DFT results

| Crystal | Symmetry | System | Method | Remark | Result | observed |
|---|---|---|---|---|---|---|
| CaPd5AlGa | Cmcm | - | r²SCAN | - | lattice parameter a 5.847 Å; unit-cell parameter b 14.79 Å; c 5.858 Å; ρ_calc 8.768 g/cm3; ⟨dNN⟩ 2.649 Å | - |
| BaAg2AlSe4 | I-42m | - | r²SCAN | - | lattice parameter a 7.129 Å; c 8.200 Å; ρ_calc 5.546 g/cm3; ⟨dNN⟩ 2.581 Å | - |
| L12 TiIr3 | Pm-3m | P = 2 GPa | r²SCAN | - | lattice parameter a 3.843 Å; ρ_calc 18.27 g/cm3; ⟨dNN⟩ 2.717 Å | TiIr3 (AuCu3 type, Pm-3m) at ambient pressure: a = 3.845 Å |
| PuGe3 | P4/mmm | W(Pu) center, 1/8 substitution | PBEsol | - | lattice parameter a 4.204 Å; c 4.100 Å; change in cell volume per atom -0.351 % | - |
| Tm2ZnS4 | Pnma | - | OFR2 | - | lattice parameter a 13.215 Å; unit-cell parameter b 7.690 Å; c 6.213 Å | a = 13.308, b = 7.769, c = 6.285 Å (diffraction, on the paper's own axes) |
| In4AlP4As | R3m | -1% equibiaxial strain in (11-20) | HSE06 | - | lattice parameter a 4.113 Å; c 50.26 Å; ρ_calc 4.596 g/cm3; ⟨dNN⟩ 2.489 Å; d_min(In–first shell) 2.527 Å; maximum distance from In to its first-shell neighbors 2.611 Å | - |
| Ti4Ni2O | Fd-3m | - | rev-vdW-DF2 | - | lattice parameter a 11.252 Å | a = 11.3 Å (E9_3) |
| Mn2Cu3Ge | P6_3/mmc | - | r²SCAN | not the ground state | lattice parameter a 4.915 Å; c 7.757 Å; ρ_calc 7.634 g/cm3; ⟨dNN⟩ 2.520 Å | - |